DFT results

* MgWO4 (space group C2/m): r2SCAN+U (remark: without LO-TO splitting) maximum zone-center phonon frequency (no LO-TO splitting) 971 cm⁻¹; vs measured: MgWO4 (wolframite, P2/c): highest zone-centre phonon 916.8 cm⁻¹ (single crystal, Raman scattering)
* ScHf₂N (space group R3̄m): DFT (r2SCAN) formation energy -1.08 eV atom⁻¹